DFT results

Within r²SCAN, Y2TaPt3Si4 (space group P-4m2) is found to have an energy above the convex hull of 73 meV/atom, a cohesive energy per atom of 6.21 eV atom⁻¹, a density of states at the Fermi level of 0.39 per eV per atom, an unrenormalized Sommerfeld coefficient γ0 of 9.2 mJ/(mol K²), a theoretical density of 9.94 g/cm^3 and a SOC-corrected formation energy of -1.017 eV atom⁻¹. Sr2Zn2As3 (space group C2/m) was studied in r²SCAN, where its phonon entropy at 50 K equals 32.2 J/(mol K), its phonon entropy at 100 K equals 100.8 J/(mol K), its phonon entropy at 200 K equals 203.0 J/(mol K), its phonon entropy at 298 K equals 268.8 J/(mol K), its phonon entropy at 600 K equals 388.5 J/(mol K) and its phonon entropy at 1000 K equals 477.4 J/(mol K). Within r²SCAN, BaGeTeO6 (space group P-31c) is found to have a phonon entropy at 50 K of 16.2 J/(mol K), a phonon entropy at 100 K of 48.6 J/(mol K), a phonon entropy at 200 K of 115.2 J/(mol K), a phonon entropy at 298 K of 173.7 J/(mol K), a phonon entropy at 600 K of 305.1 J/(mol K) and a phonon entropy at 1000 K of 413.1 J/(mol K). Within r²SCAN, La6Al2CO (space group Fm-3m) is found to have an energy above the convex hull of 0.0 meV/atom, a cohesive energy per atom of 5.04 eV atom⁻¹, a density of states at the Fermi level of 0.48 per eV per atom, an unrenormalized Sommerfeld coefficient γ0 of 11.3 mJ/(mol K²) and a theoretical density of 5.63 g/cm^3. Sc2RhAl3 (space group R-3m) was studied in r²SCAN, where its energy above the convex hull equals 29 meV/atom, its cohesive energy per atom equals 4.83 eV atom⁻¹, its density of states at the Fermi level equals 0.59 per eV per atom, its unrenormalized Sommerfeld coefficient γ0 equals 8.40 mJ/(mol K²) and its theoretical density equals 4.43 g/cm^3. LiBiS2 (space group R-3m) was studied in r²SCAN, harmonic, at constant volume, where its r²SCAN-calculated harmonic lattice heat capacity Cv at 298 K equals 94.4 J/(mol K). Within r²SCAN, Y2MgCu2 (space group P4/mbm) is found to have an energy above the convex hull of 0.0 meV/atom, a cohesive energy per atom of 3.78 eV atom⁻¹, a density of states at the Fermi level of 1.07 per eV per atom, an unrenormalized Sommerfeld coefficient γ0 of 12.60 mJ/(mol K²) and a theoretical density of 5.07 g/cm^3. B2 ScZn was studied in r²SCAN, where its energy above the convex hull equals 0.0 meV/atom, its cohesive energy per atom equals 3.16 eV atom⁻¹, its density of states at the Fermi level equals 0.75 per eV per atom, its unrenormalized Sommerfeld coefficient γ0 equals 3.52 mJ/(mol K²) and its theoretical density equals 4.96 g/cm^3. Within r²SCAN, LaCo2Cu (space group R3m) is found to have an energy above the convex hull of 70 meV/atom, a cohesive energy per atom of 4.34 eV atom⁻¹, a density of states at the Fermi level of 0.67 per eV per atom, an unrenormalized Sommerfeld coefficient γ0 of 6.36 mJ/(mol K²) and a theoretical density of 7.36 g/cm^3. kesterite-type copper zinc tin sulphide (Cu2ZnSnS4) was studied in r²SCAN, where its equilibrium volume at 300 K equals 20.05 Å³/atom, its crystal density (300 K) equals 4.55 g/cm^3, its bulk modulus without zero-point or thermal effects equals 77 GPa, its 0 K bulk modulus equals 75 GPa, its 300 K bulk modulus equals 74 GPa and its isobaric heat capacity at 300 K equals 184.0 J/(mol K). In experiments on it, the volume is 20.02 Å³/atom (293 K, diffraction), the density is 4.56 g/cm³ (kesterite), the bulk modulus is 74 GPa (ordered kesterite, 300 K, high-pressure powder XRD) and the heat capacity is 190 J/(mol K) (polycrystal, 295 K, relaxation calorimetry). BaYb2Sb2 (space group P-3m1) was studied in r²SCAN+rVV10, where its energy above the convex hull equals 58 meV/atom, its cohesive energy per atom equals 3.65 eV atom⁻¹, its density of states at the Fermi level equals 0.90 per eV per atom, its unrenormalized Sommerfeld coefficient γ0 equals 10.60 mJ/(mol K²), its theoretical density equals 6.41 g/cm^3 and its SOC-corrected formation energy equals -1.173 eV atom⁻¹. Within PBEsol+DMFT, the (10-10) surface of TaFeB (space group P-62m) (10.2 Å film) is found to have an electronic specific-heat coefficient γ of 5.811 mJ/(mol K²).